{"compound": "triclinic Li3NiAl2O6", "space_group": "P-1, no. 2", "method": "r2SCAN+U", "electron effective mass m_e* at 4° to [1−10] [m_0]": 2.8, "electron effective mass m_e* at 30° to [110] [m_0]": 18, "effective electron mass at 15° to the ab-plane normal [m_0]": 40}
{"compound": "monoclinic Y2OS2", "space_group": "P2_1/c, no. 14", "method": "r²SCAN", "average electron effective mass [m_0]": 2.50}
{"compound": "monoclinic C6H20I4N2O2Pb", "space_group": "P2_1/c, no. 14", "method": "r2SCAN+rVV10", "zz component of the O electric-field-gradient tensor in its principal axis system [×10²¹ V/m²]": -17.1, "asymmetry parameter of the electric field gradient at O": 0.83, "modulus of the oxygen nuclear quadrupole coupling e²Qq/h [MHz]": 10.6, "highest-frequency O NQR line [MHz]": 2.88}
{"compound": "monoclinic ZrVPt2Se8", "space_group": "P2/m, no. 10", "method": "HSE", "DOS within ~0.4 eV of E_F [states/eV per atom]": 0.244, "spin polarization near the Fermi level [%]": 33.21, "largest on-site spin moment [μB]": 1.799}
{"compound": "trigonal Ni15CuSi24", "space_group": "P3m1, no. 156", "system": "(0001) surface plane, no spin", "method": "r²SCAN", "surface energy γ [J m-2]": 1.67}
{"compound": "rhombohedral La2H4S", "space_group": "R-3m, no. 166", "system": "at 600 K", "method": "r²SCAN", "lattice contribution to the thermal conductivity along a within one grain of size 100 nm [W/mK]": 5.6, "lattice contribution to the thermal conductivity along b within one grain of size 100 nm [W/mK]": 5.6, "lattice thermal conductivity along the c axis within a single 100 nm grain [W/mK]": 2.9}
{"compound": "Ca2Zn7Ga", "space_group": "P-4m2", "method": "r²SCAN", "minimum over directions of the phonon-limited resistivity ρ at 300 K (r2SCAN, with SOC correction if any) [μΩ-cm]": 13.86}
{"compound": "cubic ScMnRh2", "space_group": "Fm-3m, no. 225", "method": "r2SCAN+SOC", "local orbital moment on Mn for spin quantisation along the a axis [μB]": 0.009, "local orbital moment on Rh for spin quantisation along the a axis [μB]": 0.014}
{"compound": "Ca2Pd4AgGa3", "space_group": "P-4m2", "method": "r²SCAN", "modulus of rigidity (G) [GPa]": 22.0, "Young's modulus (Y) [GPa]": 61.3, "transverse contraction ratio": 0.39, "mass density [g cm⁻³]": 7.21, "bulk modulus B [GPa]": 92.8, "universal anisotropy index A^U": 0.87}
{"compound": "monoclinic Li3Rh2PuS6", "space_group": "C2/m, no. 12", "method": "r²SCAN", "V/N [Å^3/atom]": 17.1}
{"compound": "Cr3Si-type Nb3Sb", "method": "PBEsol+SOC", "superconducting T_c for a Coulomb pseudopotential of 0.10 [K]": 0.11, "superconducting T_c for a Coulomb pseudopotential of 0.16 [K]": 0.00}
{"compound": "FePd5", "space_group": "P-62m", "method": "r²SCAN", "zz component of the Fe electric-field-gradient tensor in its principal axis system [×10²¹ V/m²]": 0.00}
{"compound": "trigonal Hf3CN2", "space_group": "P-3m1, no. 164", "method": "HSE", "computed band-gap energy [eV]": 0.00}
{"compound": "orthorhombic K2PdP2", "space_group": "Cmcm, no. 63", "system": "(010) surface plane, top layer K, then 2 P, from the bulk band edges", "method": "r2SCAN+rVV10", "remark": "The ionisation energy lies outside the usual range, so it may be wrong", "E_vac − E_VBM [eV]": 1.73}
{"compound": "monoclinic Ta2O3(TeO3)2", "space_group": "P2_1/c, no. 14", "system": "point defect Ti_{Ta}, site 4e at 0.37 0.0 0.6, in the growth that favours it most", "method": "r2SCAN with HSE06 band edges", "defect formation energy at the valence band maximum (q = 0) [eV]": 1.82, "defect formation energy at the valence band maximum (q = -1) [eV]": 2.87, "defect formation energy at the valence band maximum (q = -2) [eV]": 7.33}
{"compound": "AgGaO2", "space_group": "Pna21", "system": "neutral O vacancy, site 4a at 0.12 0.17 0.43, O-rich", "method": "r²SCAN", "unrelaxed defect formation energy [eV]": 3.96, "change in total magnetic moment [μB]": 0.0}
{"compound": "film of crystalline ZrAlN2 on a-Al2O3", "method": "r2SCAN with HSE06 band edges", "remark": "a learned potential made the glass; doubtful", "p-type barrier height [eV]": 5.348}
{"compound": "tetragonal CaNi4Ge6", "space_group": "I-42m, no. 121", "system": "(001) surface plane, 13.1 Å film", "method": "GGA-PBEsol", "work function φ [eV]": 4.42}
{"compound": "tetragonal LiMg2InTe4", "space_group": "I-42m, no. 121", "method": "Boltzmann equation in r2SCAN+rVV10", "fractional contribution of intermode tunnelling to κ_ph at T = 300 K from the phonon Boltzmann equation in r2SCAN [%]": 1.04, "lattice thermal conductivity anisotropy ratio κ_max/κ_min at 300 K (BTE, r2SCAN)": 1.21, "minimum over directions of the lattice thermal conductivity κ_l at 300 K from r2SCAN Boltzmann transport [W/mK]": 5.50, "average frequency-normalised phonon linewidth at 300 K (Boltzmann transport, r2SCAN) [%]": 1.19, "BTE-calculated mean phonon thermal conductivity κ_ph at 300 K using the r²SCAN functional [W/mK]": 5.88}
{"compound": "Au3Cu2", "space_group": "P-3m1", "system": "+1.2% uniaxial strain along [11-20]", "method": "MACE-MPA-0 (machine-learned potential)", "energy relative to the unstrained structure [meV atom⁻¹]": -0.277, "uniaxial normal stress (compression negative) [GPa]": -0.318}
{"compound": "trigonal Cu2FeAlO4", "space_group": "P-3m1, no. 164", "system": "(10-10) surface plane, 9.8 Å film", "method": "HSE", "remark": "doubtful: this k-mesh is coarse for a metal", "surface EA [eV]": 4.24}
{"compound": "monoclinic C22H17As", "space_group": "P2_1, no. 4", "method": "r2SCAN+rVV10", "average Bader volume of C [Å^3]": 11.5, "average Bader volume of H [Å^3]": 6.6, "average Bader volume of As [Å^3]": 20.3}
{"compound": "BaAg2Au3", "space_group": "Cmcm", "system": "(100) surface", "method": "r²SCAN", "work function φ [eV]": 2.83}
{"compound": "tetragonal silver gallium telluride", "space_group": "I-42d, no. 122", "method": "r2SCAN+rVV10 shifted to the HSE06 gap", "index of refraction at 589 nm for light polarized perpendicular to the c-axis": 3.73, "index of refraction for c-polarized light (589 nm)": 3.72, "measured": "refractive index 3 (infrared refractive index)"}
{"compound": "orthorhombic strontium orthogermanate", "space_group": "Fddd, no. 70", "system": "(010) surface plane, 13.0 Å film", "method": "optB86b-vdW", "surface EA [eV]": 2.85}
{"compound": "tetragonal VMnAl", "space_group": "I4mm, no. 107", "method": "r²SCAN", "softest optical mode frequency at q = 0 (negative if unstable) [1/cm]": 231.5}
{"compound": "tetragonal Tl2CuSnS4", "space_group": "I-4, no. 82", "method": "r2SCAN+rVV10", "energy above the ground-state hull [meV atom⁻¹]": 55, "cohesive energy (E_coh) [eV/atom]": 3.49, "mass density [g cm⁻³]": 6.07, "heat of formation with spin-orbit effects included [eV/atom]": -0.370}
{"compound": "VInO3", "space_group": "P63/mmc", "method": "PBEsol+SOC", "computed band-gap energy [eV]": 0.00}
{"compound": "tetragonal V3MoCr2", "space_group": "P4/mmm, no. 123", "method": "r²SCAN", "stiffness matrix element C11 [GPa]": 308, "stiffness matrix element C12 [GPa]": 65.2, "stiffness matrix element C13 [GPa]": 82.7, "stiffness matrix element C33 [GPa]": 300, "stiffness matrix element C44 [GPa]": 45.3, "stiffness matrix element C66 [GPa]": 49.5}
{"compound": "tetragonal La2NiIrB2N2", "space_group": "P-4m2, no. 115", "method": "r²SCAN", "ρλ figure of merit along the worst transport axis [×10⁻¹⁶ Ω m²]": 19.6}
{"compound": "tetragonal Rb2AuO2", "space_group": "I4/mmm, no. 139", "method": "r2SCAN+rVV10", "electron density-of-states effective mass [m_0]": 10, "effective density of states at the conduction band edge at 300 K [cm^-3]": 8e+20, "energy difference from the first conduction band to the next with the same spin [eV]": 2.63, "m_h [m_0]": 12, "valence-band density-of-states effective mass [m_0]": 10, "N_v at 300 K [cm^-3]": 8.1e+20}
{"compound": "monoclinic ordered Ta0.5Nb0.5W", "space_group": "Pm, no. 6", "method": "GGA-PBEsol", "V/N [Å^3/atom]": 16.5}